Simulation summary

Q: What does PBEsol give for scheelite-type BaMoO4?
A: The lowest optical phonon at the zone centre (negative if imaginary) is 74.27 cm⁻¹, the mean linear thermal expansion coefficient at 300 K is 12.44 10⁻⁶/K, the mean Grüneisen parameter at 300 K is 1.194, the heat capacity at constant pressure at 300 K is 118.20 J/(mol K) and the entropy at 298.15 K is 151.02 J/(mol K).
In experiments on it, the linear thermal expansion coefficient is 8.53 10⁻⁶/K (powder, 298 to 1273 K, high-temperature X-ray diffraction), the heat capacity is 114.7 J/(mol K) (298 K) and the standard entropy is 152.7 J/(mol K) (298.15 K, low-temperature calorimetry).

Q: What does PBEsol give for MoVC2 (space group P-3m1)?
A: The lowest optical phonon at the zone centre (negative if imaginary) is 198.3 cm⁻¹, the mean linear thermal expansion coefficient at 300 K is 6.047 10⁻⁶/K, the thermal expansion coefficient across the c axis at 300 K is 8.025 10⁻⁶/K, the thermal expansion coefficient along the c axis at 300 K is 2.089 10⁻⁶/K, the mean Grüneisen parameter at 300 K is 1.812 and the heat capacity at constant pressure at 300 K is 76.72 J/(mol K).